According to HSE06, CaCdS₂ (space group P4/mmm) has a calculated direct band gap of 1.77 eV and a mass density of 4.14 g/cm³.

According to r2SCAN+U, ZnNi₂O₄ (space group I4₁/a) has a calculated direct band gap of 0.60 eV.

According to HSE06, RbLa(CN₂)₂ (space group R3̄m) has a calculated direct band gap of 4.24 eV.

At the r2SCAN+D4 level, (SeCl₃)(SO₃Cl) (space group P2₁) shows a calculated direct band gap of 3.19 eV.

At the HSE06 level, Na₂CdS₂ (space group P2/m) shows a calculated direct band gap of 2.52 eV.

At the HSE06 level, rosiaite (lead metaantimonate) shows a calculated direct band gap of 3.71 eV.

At the HSE06 level, defect chalcopyrite cadmium gallium selenide (space group I4̄) shows a calculated direct band gap of 2.40 eV. When CdGa2Se4 (I-4) is measured, the smallest direct gap is 2.43 eV (direct, optical absorption).

According to r2SCAN, OsTcO₄ (space group P2₁) has a calculated direct band gap of 0.22 eV.

At the r2SCANh level, K₂InH₂(BH₄) (space group P2₁/c) shows a calculated direct band gap of 1.86 eV, a mass density of 2.07 g/cm³ and an E_compound − E_competing phases of 29 meV atom⁻¹.

According to r2SCAN, Nb₃Ru₃Sb₂As (space group P3m1) has a calculated direct band gap of 0.77 eV.

At the HSE06 level, RbMn2AsS (space group I4mm) shows a calculated direct band gap of 1.79 eV.

According to r2SCANh, Ca2TiSnO6 (space group R3) has a calculated direct band gap of 4.71 eV, a mass density of 4.50 g/cm³ and an E_compound − E_competing phases of 59 meV atom⁻¹.

At the r2SCAN level, Ba₂ReTcO₆ (space group P4/mmm) shows a calculated direct band gap of 1.04 eV.

According to HSE06, WSeBr₄ (space group P1̄) has a calculated direct band gap of 2.09 eV.

According to HSE06, TlFeS2 (space group Ima2) has a calculated direct band gap of 2.27 eV and a mass density of 5.25 g/cm³. In the lab, TlFeS2 (raguinite) shows a density of 6.33 g/cm³ (from X-ray cell).

According to HSE06, BaBeZnAs2 (space group P4/nmm) has a calculated direct band gap of 0.65 eV.

According to HSE06, MgMn₄BeAs₄ (space group I4̄2m) has a calculated direct band gap of 1.21 eV.

According to HSE06, BaGaSnH (space group P3m1) has a calculated direct band gap of 0.82 eV, a mass density of 5.62 g/cm³ and an E_compound − E_competing phases of -21 meV atom⁻¹.

According to HSE06, CsAu₃Se₂ (space group P3̄m1) has a calculated direct band gap of 3.35 eV, a mass density of 7.09 g/cm³ and an E_compound − E_competing phases of -58 meV atom⁻¹.

At the HSE06 level, Hg₃Ge₃Si₅O₁₇ (space group P1) shows a calculated direct band gap of 2.77 eV.

At the HSE06 level, LiBO₂ (lithium metaborate) (space group Pmc2₁) shows a calculated direct band gap of 8.44 eV, a mass density of 2.89 g/cm³ and an E_compound − E_competing phases of 73 meV atom⁻¹. In the lab, LiBO2 (P21/c) shows an optical gap of 7.56 eV (vacuum-UV transmission cutoff). In the lab, LiBO2 (phase not stated) shows a density of 2.18 g/cm³ (298 K, monoclinic).

According to HSE06, Li2BaI4 (space group I422) has a calculated direct band gap of 4.60 eV.

According to HSE06, TlAs (space group P2₁2₁2₁) has a calculated direct band gap of 0.53 eV.

At the r2SCAN+rVV10 level, ThGeF8 (space group Cm) shows a calculated direct band gap of 6.24 eV.

According to r2SCAN, CsGeH₃ (space group R3m) has a calculated direct band gap of 2.28 eV.

At the HSEsol level, CsPbBr₃ (cesium lead bromide) (space group P4/mbm) shows a calculated direct band gap of 2.26 eV, a mass density of 4.92 g/cm³ and an E_compound − E_competing phases of 4 meV atom⁻¹. As measured, CsPbBr3 (orthorhombic, Pnma) has a density of 4.87 g/cm³ (300 K).

According to HSE06, Ruddlesden-Popper Sr2ZrO4 (space group I4/mmm) has a calculated direct band gap of 4.95 eV.

At the r2SCAN level, Mg₂SiC₂ (space group I4̄2d) shows a calculated direct band gap of 1.70 eV.

According to r2SCAN, NaWF₇ (space group R3) has a calculated direct band gap of 4.90 eV.

At the r2SCAN level, BPS₃ (space group P2₁3) shows a calculated direct band gap of 2.86 eV.

According to HSEsol, TlPbCl₃ (thallium lead trichloride) (space group R3c) has a calculated direct band gap of 3.84 eV, a mass density of 5.23 g/cm³ and an E_compound − E_competing phases of 27 meV atom⁻¹.

According to HSE06, Y₂(PO₄)F₃ (space group P2₁/m) has a calculated direct band gap of 7.66 eV.